Computed values

TcI$_{4}$ (P2/c); r2SCAN+rVV10; computed bandgap 0.89 eV
GaAl$_{2}$N$_{3}$ (P3m1), uniaxially strained by -1% along [0001]; PBEsol+D3; computed bandgap 3.00 eV; vs experiment: GaAl2N3 (alloy, P63mc): band gap 4.87 eV (film, optical transmittance and reflectance)
MnScCrTe$_{4}$ (Imma); DFT-HSE06; computed bandgap 0.16 eV
Zr$_{6}$CO$_{2}$, thin (10$\bar{1}$0)-oriented layer, about 15 Å thick, orientation given in the ordered crystal's axes, with sulfur in place of the outermost oxygen; DFT-PBEsol; computed bandgap 0.00 eV
AgCuZrSe$_{3}$ (Cmcm); DFT-HSE06; computed bandgap 0.85 eV
Cs$_{5}$Au$_{5}$HgBi$_{4}$ (C2/m); DFT-HSE06; computed bandgap 1.17 eV
Sr$_{2}$CdZnO$_{2}$Se$_{2}$ (P3m1); SCAN+rVV10; computed bandgap 2.03 eV
YTaGeH (P4/nmm); r2SCAN+rVV10; computed bandgap 0.00 eV
GaB$_{4}$As$_{3}$PSb (P1), at a pressure of 3 GPa; DFT-HSE06; computed bandgap 1.51 eV
HfSn$_{2}$GeO$_{8}$ (C2/m), at the lattice parameters of HfTi$_{2}$GeO$_{8}$; PBE0; computed bandgap 5.52 eV
AuCuS (Cmcm), at the lattice parameters of AgCuS; DFT-HSE06; computed bandgap 0.64 eV
MnTiSnO6 (P42nm); DFT-HSE06; computed bandgap 2.52 eV